DFT results

crystal & symmetry & measured & theory & Mn spin moment [μ_B] \\
\hline
hexagonal Mn$_5$Si$_3$ & - & ordered moment 2.3 μB (for Mn, the largest of the sites' moments) & vdW-DF3-opt2 & 2.29 \\
BiMnO$_3$ (bismuth manganite) & C2/c, no. 15 & BiMnO3 (monoclinic perovskite, C2): ordered moment 3.2 μB (for Mn, 20 K, neutron powder diffraction) & PBE+D3 & 3.42 \\